tetragonal SrHfO₃ by HSE06 → calculated direct band gap 5.79 eV, calculated E_g (with SOC) 5.64 eV, calculated spin-orbit-corrected direct band-gap energy 5.65 eV; vs experiment: SrHfO3 (Pnma): band gap = 6.1 eV (film, spectroscopic ellipsometry); SrHfO3 (cubic perovskite, Pm-3m): band gap = 6.1 eV
BaWS₄ (space group I4₁/a) by HSE06+D3 → calculated direct band gap 2.30 eV, calculated E_g (with SOC) 2.23 eV, density 4.59 g/cm3, energy above the convex hull of competing phases 203 meV/atom
NaCuZrTe₃ (space group Pnma) by HSE06 → calculated direct band gap 0.52 eV, calculated E_g (with SOC) 0.31 eV, calculated spin-orbit-corrected direct band-gap energy 0.31 eV
K₂CuMnS₄ (space group Fddd) by HSE06 → calculated direct band gap 1.10 eV
Hf2ON2 (space group P1) by r2SCAN → calculated direct band gap 2.45 eV, calculated E_g (with SOC) 2.40 eV
K4ThO4 (space group C2/m) by HSE06 → calculated direct band gap 2.82 eV, calculated E_g (with SOC) 2.55 eV
Tl₃SrCd₂F₉ (space group P-3m1) by HSE06 → calculated direct band gap 5.43 eV, calculated E_g (with SOC) 5.20 eV, calculated spin-orbit-corrected direct band-gap energy 5.26 eV
FeAsO₄ (space group Imma) by HSE06 → calculated direct band gap 3.61 eV
Cs₂BaInBr₅ (space group Cmc2₁) by r2SCAN+rVV10 → calculated direct band gap 2.62 eV
Sr₂PbPuO₆ (space group P2₁/c) by HSE06 → calculated direct band gap 1.99 eV
Mn₂O₃(OH) (space group Pmc2₁) by r2SCAN+U → calculated direct band gap 1.96 eV
K₆PbO₅ (space group I4mm) by HSE06 → calculated direct band gap 2.78 eV, calculated E_g (with SOC) 2.78 eV, calculated spin-orbit-corrected direct band-gap energy 2.78 eV
SrPb2CdF8 (space group Pmmm) by HSE06 → calculated direct band gap 5.11 eV, calculated E_g (with SOC) 4.86 eV, calculated spin-orbit-corrected direct band-gap energy 4.90 eV
Ba₂BiIrO₆ (space group P-1) by HSE06 → calculated direct band gap 1.31 eV
Na₂ZnCl₂F₂ (space group I4/mmm) by HSE06 → calculated direct band gap 6.12 eV
MoP2O7 (space group P21) by HSE06 → calculated direct band gap 2.04 eV
Cs₃Sb₂Br₉ (space group P-3m1), geometry from r2SCAN plus rVV10 nonlocal correlation by r2SCANh → calculated direct band gap 2.47 eV; vs experiment: optical gap = 2.66 eV (powder, exciton absorption peak)
K2GeSe3 (space group C2/m) by HSE06 → calculated direct band gap 2.36 eV, calculated E_g (with SOC) 2.23 eV
AgCuSe (space group Pnma) by HSE06 → calculated direct band gap 0.83 eV, calculated E_g (with SOC) 0.81 eV
RhGeO₄ (space group I4₁md) by HSE06 → calculated direct band gap 0.86 eV
Fe₃SnV₂(PO₄)₆ (space group P1) by HSE06 → calculated direct band gap 0.53 eV
Ba6Pd5O15 (space group C2) by HSE06 → calculated direct band gap 2.76 eV, calculated E_g (with SOC) 2.71 eV
monoclinic SrAl₂O₄, geometry optimized with r2SCAN by DD-r2SCANH with spin-orbit coupling → calculated direct band gap 8.11 eV; vs experiment: optical gap = 6.5 eV (onset of fundamental absorption in VUV spectra)
BaAl2O(BO3)2 (space group R32) by r2SCAN0 → calculated direct band gap 7.49 eV, density 3.06 g/cm3, energy above the convex hull of competing phases 17 meV/atom; vs experiment: optical gap = 6.19 eV